Simulation summary

Task: estimate the HSE06 result for CsK(H6TeO6)(SO4) (space group #14).
Answer: theoretical smallest direct band-gap energy Eg,dir 5.56 eV, theoretical band gap including spin-orbit coupling 5.56 eV and theoretical smallest same-k valence-to-conduction gap with SOC 5.56 eV

Task: estimate the HSE06 result for Sm5Tb3N8 (space group R-3m) (remark: 4f levels left out).
Answer: theoretical smallest direct band-gap energy Eg,dir 0.69 eV

Q: What does HSE06 give for CaZn3V4O12 (space group P-1)?
A: The theoretical smallest direct band-gap energy Eg,dir is 2.20 eV.

Q: What does HSE06 give for CsAcMnTe3 (space group P21/m)?
A: The theoretical smallest direct band-gap energy Eg,dir is 2.54 eV and the theoretical band gap including spin-orbit coupling is 2.29 eV.

Task: estimate the r2SCAN result for Cs2Pa(BO3)2 (space group #166).
Answer: theoretical smallest direct band-gap energy Eg,dir 1.32 eV and theoretical band gap including spin-orbit coupling 1.17 eV

Task: estimate the GW (G0W0 from r²SCAN) result for ordered BaTe0.2S0.8 (space group #12).
Answer: theoretical smallest direct band-gap energy Eg,dir 3.41 eV, quasiparticle residue at the top of the valence band 0.78, quasiparticle weight at the conduction band minimum 0.82, theoretical band gap including spin-orbit coupling 3.14 eV and theoretical smallest same-k valence-to-conduction gap with SOC 3.31 eV

Measurements on SrHfO3 (Pnma) find a band gap of 6.1 eV (film, spectroscopic ellipsometry).
Task: estimate the HSE06 result for orthorhombic perovskite strontium hafnium oxide (space group #62).
Answer: theoretical smallest direct band-gap energy Eg,dir 5.88 eV

Task: estimate the r²SCAN+U result for Tl2UCl6 (space group #14).
Answer: theoretical smallest direct band-gap energy Eg,dir 1.91 eV and theoretical band gap including spin-orbit coupling 1.62 eV